Simulation summary

Task: estimate the DFT-HSE06 result for a Rb2AgCl3(100) slab (Pnma) (outermost layer Rb, subsurface Cl, from the bulk band edges).
Answer: surface ionization potential (IP) 6.34 eV

Q: What does DFT-HSE06 give for the (010) surface of NaMgF3 (Pnma) (ending in F over Mg, from the bulk band edges)?
A: The surface ionization potential (IP) is 9.72 eV.

Task: estimate the DFT-HSE06 result for an YSnF7(10-1) slab (P21/c) (outermost layer YF2, subsurface 3 F, from the bulk band edges).
Answer: surface ionization potential (IP) 10.80 eV

Task: estimate the DFT-r2SCAN result for an AgAlSeS(010) slab (Cc) (outermost layer S, subsurface Al, from the bulk band edges).
Answer: surface ionization potential (IP) 6.18 eV

Task: estimate the DFT-HSE06 result for the (001) surface of pre-perovskite PbTiO3 (I4/m) (ending in half a plane of PbTiO3 over PbTiO3, from the bulk band edges).
Answer: surface ionization potential (IP) 6.37 eV
When PbTiO3 (P4mm) is measured, the surface ionisation energy is 6.9 eV (valence band maximum relative to vacuum).

Task: estimate the DFT-HSE06 result for the (010) surface of SrGa2S4 (Cccm) (ending in half a plane of Sr over S, from the bulk band edges).
Answer: surface ionization potential (IP) 4.99 eV

Task: estimate the DFT-r2SCAN result for the (110) surface of AlSb (F-43m).
Answer: surface ionization potential (IP) 5.08 eV
In experiments on it, the surface ionisation energy is 5.22 eV ((110) face).

Task: estimate the r2SCAN+rVV10 result for an Ag2Al2Te3S(11-1) slab (C2) (outermost layer Ag, subsurface Te, from the bulk band edges).
Answer: surface ionization potential (IP) 5.63 eV